Simulation summary

Ba₃Ir₂O₉ (R3̄c, #167) by r2SCAN meta-GGA → average volume per atom 15 Å^3/atom
Mg₂SeTe (Pmn2₁, #31), ordered Pm structure with 50% unlike-atom pairs by r2SCAN meta-GGA → average volume per atom 30 Å^3/atom
KAg₂SbS₃ (P1̄, #2) by SCAN → average volume per atom 25 Å^3/atom [expt.: volume = 24.70 Å³/atom (293 K, diffraction)]
AgIn₂Po₃I (Cm, #8) by r2SCAN+rVV10 → average volume per atom 38 Å^3/atom